M08-SO predicts that Cs3PS3 [R3m, rhombohedral] has a calculated bandgap energy of 4.76 eV.
hybrid DFT (HSE06) gives Pd [R-3m] a calculated bandgap energy of 0.00 eV. When Pd (Fm-3m) is measured, the band gap is 0 eV (a metal, no gap).
hybrid DFT (HSE06) gives Pb2TiO4 (lead titanium oxide) [P42/mbc, tetragonal] a calculated bandgap energy of 2.63 eV.
hybrid DFT (HSE06) gives Ba6PtS5 (barium platinum sulfide) [C2/m, monoclinic] a calculated bandgap energy of 3.28 eV.
DFT (r2SCAN) predicts that the (010) surface of Ba3Ge4 [Immm] (5.0 Å film) has a calculated bandgap energy of 0.00 eV.
hybrid DFT (HSE06) predicts that CdPtNiPb intermetallic [F-43m, cubic] has a calculated bandgap energy of 0.00 eV.
hybrid DFT (HSE06) predicts that MgY2Zn2Cd2 intermetallic [P-1, triclinic] (P-1-type order, 43% pairs of dissimilar atoms) has a calculated bandgap energy of 0.00 eV.
DFT (PBEsol) gives V5In4 [I4/mmm] a calculated bandgap energy of 0.00 eV.
GW (G0W0@r2SCAN) predicts that BiCd4O(BO3)3 [Cm, monoclinic] has a calculated bandgap energy of 4.00 eV.
hybrid DFT (HSE06) gives GaAl(BO3)2 [R-3, rhombohedral] a calculated bandgap energy of 7.06 eV.
hybrid DFT (HSE06) gives GdGeSbO6 [P312, trigonal] a calculated bandgap energy of 5.43 eV.
hybrid DFT (HSE06) gives TaCoSi (tantalum cobalt silicide) [Pnma, orthorhombic] a calculated bandgap energy of 0.00 eV.
optB88-vdW gives Zr4Sn2CN [P-3m1] a calculated bandgap energy of 0.00 eV.
hybrid DFT (HSE06) predicts that SrCaMgSi2O7 [P21, monoclinic] has a calculated bandgap energy of 6.31 eV.
DFT (r2SCAN) predicts that Ca13Pt2 intermetallic [P-1, triclinic] has a calculated bandgap energy of 0.00 eV.
r2SCAN+rVV10 gives Na4Ce3PaSe8 (sodium cerium protactinium selenide) [R-3m, rhombohedral] a calculated bandgap energy of 0.00 eV.
DFT (PBEsol) gives LaYSbBi [R3m, rhombohedral] a calculated bandgap energy of 0.00 eV.
evGW0@r2SCAN gives PbCdBr2I2 [C2/m, monoclinic] (+1.12% shear, axes [010] and [001]) a calculated bandgap energy of 4.17 eV.
MS-PBEl predicts that ordered Zn0.25Hg0.75P2 [C2/m, monoclinic] (-0.75% biaxial strain parallel to (100)) has a calculated bandgap energy of 0.00 eV.
hybrid DFT (HSE06) gives HgC4N2H4Br2 [Imma] a calculated bandgap energy of 3.03 eV.
HSE12s gives orthorhombic LuFeO3 [Pnma] a calculated bandgap energy of 3.32 eV. In the lab, LuFeO3 (Pnma) shows an optical gap of 2.06 eV (taking the gap as direct, at an unstated temperature, from a Tauc plot of absorbance, on a powder).
DFT (r2SCAN) gives La7Ir5 intermetallic [C2/m, monoclinic] a calculated bandgap energy of 0.00 eV.
GW (G0W0@r2SCAN) gives CdInPS [R3m, rhombohedral] a calculated bandgap energy of 1.59 eV.
DFT (r2SCAN) predicts that SrGa2 intermetallic [Imma, orthorhombic] has a calculated bandgap energy of 0.00 eV.
evGW0 gives Rb6Mg5Br2Cl14 [I4mm, tetragonal] a calculated bandgap energy of 7.19 eV.
r2SCAN+rVV10 gives K2MoOS3 [Pnma, orthorhombic] a calculated bandgap energy of 1.88 eV.
DFT (r2SCAN) gives ZrIn2Al intermetallic [I-4m2, tetragonal] a calculated bandgap energy of 0.00 eV.
DFT (r2SCAN) gives Hf2CuSi3 (hafnium copper silicide) [Pmmn, orthorhombic] a calculated bandgap energy of 0.00 eV.
BEEF-vdW predicts that BaYSe2F [P4/mmm, tetragonal] (-2% biaxial strain parallel to (001)) has a calculated bandgap energy of 1.67 eV.
hybrid DFT (HSE06) gives Tl2TbDyS4 (thallium terbium dysprosium sulfide) [P2/m, monoclinic] (remark: 4f levels left out) a calculated bandgap energy of 2.06 eV.
HISS+SOC predicts that MoNi2 intermetallic [Cmcm, orthorhombic] has a calculated bandgap energy of 0.00 eV.
hybrid DFT (HSE06) predicts that KPaO2S [P4mm, tetragonal] has a calculated bandgap energy of 3.65 eV.